With PBEsol+DMFT at 600 K with a fixed double counting, we obtain for ZrTiVMn3 [P4mm] a magnetic-ion contribution to the states at the poorer edge of the DMFT gap (0 if there is no gap or a wide band sets it) of 0.00 % and an electronic heat capacity coefficient by DMFT of 47.4 mJ/(mol K²). Calculations on orthorhombic InNi₂Sc₆ [Immm] with PBEsol+DMFT at 600 K with a fixed double counting yield a magnetic-ion contribution to the states at the poorer edge of the DMFT gap (0 if there is no gap or a wide band sets it) of 0.00 % and an electronic heat capacity coefficient by DMFT of 25.2 mJ/(mol K²). Calculations on Ni2CoS6 [P-3] (double counting: fixed, bands: r2scan, kelvin: 600) with r2SCAN+DMFT at 600 K with a fixed double counting yield a magnetic-ion contribution to the states at the poorer edge of the DMFT gap (0 if there is no gap or a wide band sets it) of 0.00 % and an electronic heat capacity coefficient by DMFT of 31.5 mJ/(mol K²). Experiment gives NiSi (Pnma) a Sommerfeld coefficient of 1.73 mJ/(mol K²). With r2SCAN+DMFT at 600 K with a fixed double counting, we obtain for orthorhombic nickel monosilicide (NiSi) [Pmmn] (double counting: fixed, bands: r2scan, kelvin: 600) a magnetic-ion contribution to the states at the poorer edge of the DMFT gap (0 if there is no gap or a wide band sets it) of 0.00 % and an electronic heat capacity coefficient by DMFT of 1.2 mJ/(mol K²). Calculations on inverse perovskite InTi₃C with PBEsol+DMFT at 600 K with a fixed double counting yield a magnetic-ion contribution to the states at the poorer edge of the DMFT gap (0 if there is no gap or a wide band sets it) of 0.00 % and an electronic heat capacity coefficient by DMFT of 10.15 mJ/(mol K²).